DFT results

| formula | space group | case | functional | result | measured |
|---|---|---|---|---|---|
| La2LiMg3 | P6_3/mmc | - | r²SCAN | density 3.53 g/cm³; energy above competing phases 36 meV/atom; cohesive energy 2.51 eV/atom; states at Fermi level 0.95 per eV per atom | - |
| HLi | Fm-3m | - | the Bethe-Salpeter equation (on r²SCAN's bands) | binding energy of the lowest singlet exciton by the Bethe-Salpeter equation 0.340 eV; height of the first bright exciton above the lowest singlet 0.000 meV; total oscillator strength of the first bright exciton 9.57 per nm³; best-polarised oscillator strength of the first bright exciton 9.6 per nm³ | exciton binding energy 40 meV, or 0.04 eV (single crystal, luminescence temperature quenching) |
| CoMn2O4 | I4_1/a | transition: Curie | r²SCAN+rVV10 fit to orders, Monte Carlo | Curie temperature by the fit to orders 292 K | CoMn2O4 (I41/amd): Curie temperature 85 K |
| ordered In0.5Al0.5P | P3m1 | - | HSE06@PBE | calculated smallest direct gap 2.398 eV | In0.5Al0.5P (zincblende random alloy, F-43m): smallest direct gap 2.6 eV (film, low-temperature optical absorption) |